Calculated properties

When La3Au2Ga3 (Cmcm) is calculated with r²SCAN, the unscreened plasma energy of free electrons is 2.54 eV, the least unscreened plasma energy over polarisations is 1.96 eV, the lowest plasmon is 12.57 eV, the plasmonic quality −ε1/ε2 at 633 nm is 0.04, the sunlight absorbed by an opaque piece is 44 % and the daylight through a 10 nm film is 29 %. When Hf3IrAl3Si2 (P-62m) is calculated with r²SCAN, the mean Bader charge (Hf) is 1.44 e, the mean Bader charge (Ir) is -4.30 e, the mean Bader charge (Al) is 1.74 e and the mean Bader charge (Si) is -2.61 e. We ran r²SCAN on BaSrHgSb2 (Cmc2_1) and found that its energy of formation is -1.02 eV per atom. When ZrTeS2 (P2_1/m) (at a temperature of 600 K) is calculated with r2SCAN+rVV10, the frequency below which heat is carried in 100 nm grains (50%) is 60 cm-1 and the frequency below which heat is carried in 100 nm grains (90%) is 187 cm-1. When C on the O site (C_O) in bixbyite indium sesquioxide (Ia-3) is calculated with HSE06 (remark: the host may rearrange around C_O(+4)), the net spin moment (charge +4) is 0 μB. We ran r2SCAN+rVV10 on HgAlTeI (P3m1) and found that its electrons per atom (filled shells, Hg 5d) is 10, its band centre from the valence band top (filled shells, Hg 5d) is -4.61 eV, its electrons per atom (filled shells, Al 3p) is 1.8, its electrons per atom (filled shells, Te 5s) is 1.7, its band centre from the valence band top (filled shells, Te 5s) is -10.97 eV and its electrons per atom (filled shells, Te 5p) is 4.4. When Y12Ni6Au (Im-3) is calculated with r²SCAN, the bulk modulus is 58 GPa. When Pnma YF3 (010)/P4/nmm BaHfN2 (001) is calculated with r2SCAN+rVV10 with HSE06 band edges, the valence offset (film less substrate) is -8.18 eV and the conduction offset (film less substrate) is -0.01 eV. We ran HSE06+SOC on n-type conduction in Y2BeO4 (Pnma) and found that its highest power factor over relaxation time (300 K) is 3.0 ×10¹⁰ W/(m K² s), its highest power factor over relaxation time (600 K) is 8.2 ×10¹⁰ W/(m K² s) and its highest power factor over relaxation time (900 K) is 14 ×10¹⁰ W/(m K² s). We ran HSE06 on Li2AlRhO4 (P2/m) and found that its calculated smallest direct gap is 3.643 eV. When delafossite LuAgO2 (R-3m) is calculated with GW (G0W0 from r2SCAN), the calculated least direct gap is 4.65 eV, the quasiparticle weight at valence top is 0.76, the quasiparticle weight at conduction bottom is 0.79, the calculated band gap with spin-orbit coupling is 3.89 eV and the calculated least direct gap with spin-orbit coupling is 4.59 eV. When V6Mo5Co (Immm) is calculated with r²SCAN, the volume is 13.9 Å³ per atom. We ran r²SCAN on pseudobrookite magnesium dititanate(100) surface (MgTi2O5-terminated, with MgTi2O5 beneath) and found that its outer atoms move out from slab middle (Ti) is -0.10 Å and its outer atoms move out from slab middle (Mg) is -0.07 Å. We ran r2SCAN+U on Ba3NiSb2O9 (P-3m1) and found that its Curie Weiss temperature is -73 K. When SrPtO3 (Cmcm) (at 300 K) is calculated with r²SCAN, the frequency below which heat is carried in 100 nm grains (50%) is 126 cm-1 and the frequency below which heat is carried in 100 nm grains (90%) is 358 cm-1. When MgB2C2(100) surface (Pnnm) is calculated with r²SCAN (remark: may be polar), the surface energy is 1.82 J/m². When La2Sc3Rh2 (C2/m) is calculated with r²SCAN, the states at the Fermi level is 0.97 per eV per atom. Experimentally, MgCr2O4 (I41/amd) has an ordered moment of 2.08 μB (for Cr, neutron diffraction). When MgCr2O4 (magnesium chromite) (Cmcm) is calculated with vdW-DF3-opt2, the spin moment of Cr is 2.23 μB. We ran r²SCAN on NaPr2OsO6(010) surface (P2_1/c) (O-terminated, with O beneath, from the bulk band edges) (remark: 4f levels left out) and found that its surface ionization energy is 4.98 eV. We ran r²SCAN on Ta2C on 6H-SiC(0001) and found that its interface energy is 1.37 J/m². We ran r²SCAN on ScSeS (P2_1) and found that its reflectance (450 nm) is 36 %, its reflectance (550 nm) is 29 %, its reflectance (633 nm) is 23 % and its reflectance (650 nm) is 23 %. We ran r2SCAN+rVV10 on Li2SnTeO6 (Pnn2) and found that its bulk modulus is 114 GPa. We ran GGA-PBEsol on BaAg2Si2 (I4/mmm) (biaxially strained by +2% in the (110) plane) and found that its lowest optical phonon at the zone centre (negative if imaginary) is 67.23 cm⁻¹. We ran r²SCAN on CoNi3Cu (R3m) and found that its net moment is 0.77 μB per atom. We ran r²SCAN on Bi4Ti3O12 (C2/m) and found that its electrons per atom (filled shells, Bi 6s) is 1.8, its band centre from the valence band top (filled shells, Bi 6s) is -8.89 eV, its electrons per atom (filled shells, Bi 6p) is 1.3, its band centre from the valence band top (filled shells, Bi 6p) is -4.15 eV, its electrons per atom (filled shells, Ti 3d) is 2.0 and its band centre from the valence band top (filled shells, Ti 3d) is -3.74 eV. When Ba2NiPt6P (R-3m) is calculated with r²SCAN, the plasma frequency is 2.52 eV, the rms Fermi velocity is 3.43 ×10⁵ m/s, the resistivity times mean free path is 28.7 ×10⁻¹⁶ Ω m², the lowest plasma frequency is 1.65 eV, the highest plasma frequency is 2.86 eV and the resistivity times mean free path along best axis is 23.0 ×10⁻¹⁶ Ω m². When Sr13Ni2 (P-1) is calculated with r²SCAN, the energy of formation is 0.01 eV per atom. When Rb2NpCl8 (P-1) is calculated with HSE06, the calculated band gap is 3.51 eV. When LaRuIrP2 (I-4m2) is calculated with HSE06, the bulk modulus is 139 GPa. We ran r2SCAN+U and HSE06 on CrTiMoO6 (P4_2nm) and found that its largest shear thickness coupling k2 is 0.9 %, its largest clamped film e31f is 0.37 C/m² and its largest harvesting figure is 0.28 GPa. We ran r2SCAN+rVV10 on LiPbI3 (lithium lead triiodide) (P2_1/m) and found that its electrons per atom (filled shells, Pb 6s) is 2.0, its band centre from the valence band top (filled shells, Pb 6s) is -6.80 eV, its electrons per atom (filled shells, Pb 6p) is 1.6, its electrons per atom (filled shells, I 5p) is 5.4 and its band centre from the valence band top (filled shells, I 5p) is -1.45 eV. When the (111) surface of B2 TiRu (Pm-3m) (ending in half a plane of Ru over Ti) is calculated with r²SCAN, the work function is 3.83 eV.